Computed values

At the r2SCAN level, La3In2Ga4 (space group C2/m) shows a C46 of -0.8 GPa.

According to r2SCAN, Hf2TiPtN (space group P4/mmm) has a Néel temperature of 49 K, a mean-field critical temperature of 67 K and a magnon bandwidth of 180 meV.

According to r2SCAN, SrPt2Cu3 (space group P6/mmm) has a bare plasma frequency ω_pl of 5.24 eV, a root mean square (RMS) electron velocity on the Fermi surface of 7.60 ×10⁵ m/s, a bulk resistivity × electron mean free path of 14.1 ×10⁻¹⁶ Ω m², a smallest principal plasma frequency of 4.85 eV, a largest intraband plasma frequency of 5.94 eV and a product of bulk resistivity and mean free path (ρ_0λ) along the optimal axis of 11.4 ×10⁻¹⁶ Ω m².

At the HSE06 level, CsPu2Br6 (space group C2/m) shows a theoretical E_g^dir of 0.57 eV.

According to r2SCAN, Hf4VFe5 (space group P4/mmm) has a maximum ρλ over the transport axes of 39.7 ×10⁻¹⁶ Ω m² and a transport spin polarization of 28 %.

At the r2SCAN+U level, Ba7CuFe6F34 (space group C2/m) shows an average volume per atom of 15.2 Å3/atom. Measurements on it find a volume of 14.93 Å³/atom (diffraction).

At the r2SCAN level, AuSiF6 (space group P-1) shows an avg. spin mag. moment per Au (own + induced) of 1 μ_B.

According to r2SCAN+rVV10, the (101) surface of Ba7SnBi2O2 (space group I4/mmm) (terminated by half a plane of BaO over Ba) has an E_vac − E_F of 2.09 eV.